Calculated properties

Calculations on VF₃ (space group I4₁/a, no. 88) with r2SCAN with spin–orbit coupling yield a spin-only saturation magnetization μ₀M_s of 0.33 T.
Calculations on CdZn₄Se₄Te (space group I4̄m2, no. 119) with DFT-PBEsol yield a calculated E_gap of 0.81 eV.
Calculations on Bi₂CuTiS₅ (space group Cmc2₁, no. 36) with r2SCAN+rVV10 yield a Bi 6s orbital occupancy per atom of 1.9, a Bi 6s-band center vs. EF (occupied states) of -11.35 eV, a Bi 6p orbital occupancy per atom of 2.3, a Cu 3d orbital occupancy per atom of 9.6, a Cu 3d-band center vs. EF (occupied states) of -3.11 eV and a Ti 3d orbital occupancy per atom of 2.7.
Calculations on HfZr₂Ge₂ (space group P4/mbm, no. 127) with r2SCAN+rVV10 yield a V/N of 19.1 Å³ per atom.
With r2SCAN+rVV10, we obtain for yttrium gallium garnet (Y₃Ga₅O₁₂) a calculated minimum vertical gap between the valence and conduction bands of 4.27 eV. In the lab, it shows an optical gap of 5.93 eV (8 K, host exciton peak).
With a hybrid's calculation of manganese's light (HSE06 ΔSCF on r2SCAN+U's structure, scaled to measurement), we obtain for CaY₂O₄ (space group Fd3̄m, no. 227) a luminescence energy of divalent manganese of 2.541 eV.
With r2SCAN+rVV10, we obtain for In2Sb2O5Cl2 (space group P-1) a V/N of 18.7 Å³ per atom.
With DFT-r2SCAN, we obtain for BaLa₂F₈ (space group C2/m, no. 12) a shortest La–F bond length of 2.38 angstrom and a shortest Ba–F bond length of 2.70 angstrom.
Calculations on Sc₂Pd₅Au (space group Pbam, no. 55) with DFT-r2SCAN yield a bulk modulus of 161 GPa.
Calculations on electrons in Mg₆SnO₈ (space group Fm3̄m, no. 225) with HSE06 with spin–orbit coupling yield a largest ratio of power factor to scattering time at room temperature of 2.5 ×10¹⁰ W/(m K² s), a largest ratio of power factor to scattering time at 600 K of 6.9 ×10¹⁰ W/(m K² s) and a largest ratio of power factor to scattering time at 900 K of 12 ×10¹⁰ W/(m K² s).
With DFT-r2SCAN, we obtain for TaIrAu (space group Imm2, no. 44) an interband ε2 at 0.5 eV of 6.2, an interband ε2 at 0.75 eV of 18, an interband ε2 at 1 eV of 19, an interband ε2 at 1.25 eV of 19, an interband ε2 at 1.5 eV of 21 and an interband ε2 at 2 eV of 18.
Calculations on C₄H₇N₃O₃ (space group P2₁/c, no. 14) with r2SCAN+rVV10 shifted to the HSE06 gap yield a threshold energy for direct absorption of 1 per micrometer of 5.57 eV, a calculated offset of the absorption onset above the band gap of 0.28 eV, a threshold energy for direct absorption of 10 per micrometer of 6.22 eV, a direct-transition absorption coefficient α(589 nm) of 0.00 per μm and an ideal solar cell efficiency η (thickness L = 0.5 μm, direct absorption) of 0.0 %.
Calculations on Rb₂HgNiF₆ (space group Fm3̄m, no. 225) with r2SCAN+U shifted to the HSE06 gap yield a threshold energy for direct absorption of 10 per micrometer of 5.24 eV, a direct-transition absorption coefficient α(589 nm) of 0.00 per μm and an ideal solar cell efficiency η (thickness L = 0.5 μm, direct absorption) of 0.0 %.
With r2SCAN+rVV10, we obtain for C₁₇H₁₁BrN₂ (space group P1̄, no. 2) an energy above hull (E_hull) of 252 meV per atom, a cohesion energy of 5.37 eV/atom and a volumetric mass density of 1.71 g cm⁻³.
With DFT-r2SCAN, we obtain for BaCo₂P₂ (space group I4/mmm, no. 139) an interband ε2 at 3 eV of 6.1 and an interband ε2 at 5 eV of 7.1.
With DFT-r2SCAN, we obtain for HfNb₂Re₃ (space group P4/mmm, no. 123) a calculated E_gap of 0.00 eV.
Calculations on Fe₃MgSn₂ (space group P6/mmm, no. 191) with DFT-PBEsol yield a wavenumber of the lowest-lying optical phonon at the Brillouin zone centre (negative if imaginary) of 51.81 cm⁻¹.
With r2SCAN+rVV10, we obtain for Zr₃O₅Se (space group Pmmn, no. 59) a bulk modulus of 100 GPa.
Calculations on Ho₅Pd₂In₄ (space group Pbam, no. 55) with DFT-r2SCAN yield a principal EFG component Vzz at the Pd site of 12.3 ×10²¹ V/m², an electric field gradient asymmetry η at the palladium nucleus of 0.42, an absolute value of the nuclear quadrupole coupling constant of palladium of 196 MHz and a Pd NQR frequency ν_NQR (highest line) of 56.8 MHz.
With DFT-r2SCAN, we obtain for YAsS (space group I4/mmm, no. 139) an energy width ΔE of the hyperbolic window of 1.90 eV and a mean interband ε″ (800–2500 nm) of 5.3.
Calculations on Sr2PdAlO6 (space group R-3m) with DFT-r2SCAN yield a formation enthalpy of -2.22 eV/atom.
Calculations on Sc₃Zr₂TaN₆ (space group C2/m, no. 12) with DFT-r2SCAN yield an absolute value of the nuclear quadrupole coupling constant of tantalum of 238 MHz and a Ta NQR frequency ν_NQR (highest line) of 50.3 MHz.
With rSCAN, we obtain for NaLiS (space group F4̄3m, no. 216) a formation enthalpy of -1.32 eV/atom.
With r2SCAN+rVV10, we obtain for NaZn2GaSe4 (space group I-4) a shear elastic modulus of 17 GPa and a Young modulus of 45 GPa.
Calculations on ScPd8Te2 (space group Immm) with DFT-r2SCAN yield an electronic density of states at the Fermi level N(EF) of 0.59 per eV per atom.
With DFT-r2SCAN, we obtain for alpha-cristobalite GeO₂ (space group P4₁2₁2, no. 92) a V/N of 14.7 Å³ per atom. Experiment gives GeO2 (P42/mnm) a volume of 9.26 Å³/atom (diffraction).
With HSE06+BSE, we obtain for C₅FeO₅ (space group C2/c, no. 15) an energy of the first bright exciton of 2.333 eV.
With DFT-r2SCAN, we obtain for Sc₂Co₂Cu (space group P4/mbm, no. 127) a site-averaged Co spin moment (incl. induced contributions) of 0.74 μ_B.
Calculations on K₂PbO₃ (space group Cmc2₁, no. 36) with DFT-r2SCAN (remark: signs depend on the cell's orientation) yield an electronic contribution to the electro-optic coefficient r42 of 2.02 pm/V, an electronic contribution to the electro-optic coefficient r23 of 2.52 pm/V, an electronic contribution to the electro-optic coefficient r51 of -0.78 pm/V, an electronic contribution to the electro-optic coefficient r13 of -1.04 pm/V and an electronic contribution to the electro-optic coefficient r33 of -0.66 pm/V.
With r2SCAN+rVV10 with HSE06 band edges, we obtain for hexagonal aluminum nitride (112̄0) contacted by cubic HfW₂ (110) (remark: this method failed a lab check: a barrier's change between two metals on one substrate) an n-SBH of 2.51 eV and a p-SBH of 3.14 eV.
With DFT-PBEsol, we obtain for Cd₃HgS₃Se (space group P3m1, no. 156) a formation enthalpy of -0.51 eV/atom.
With DFT-r2SCAN, we obtain for K2AcPuO6 (space group P21/c) a CB effective mass me* at 21° from the a* direction of 16 mₑ, an electron effective mass along b of 17 mₑ and an effective electron mass m*e (∥ [101̄]) of 36 mₑ.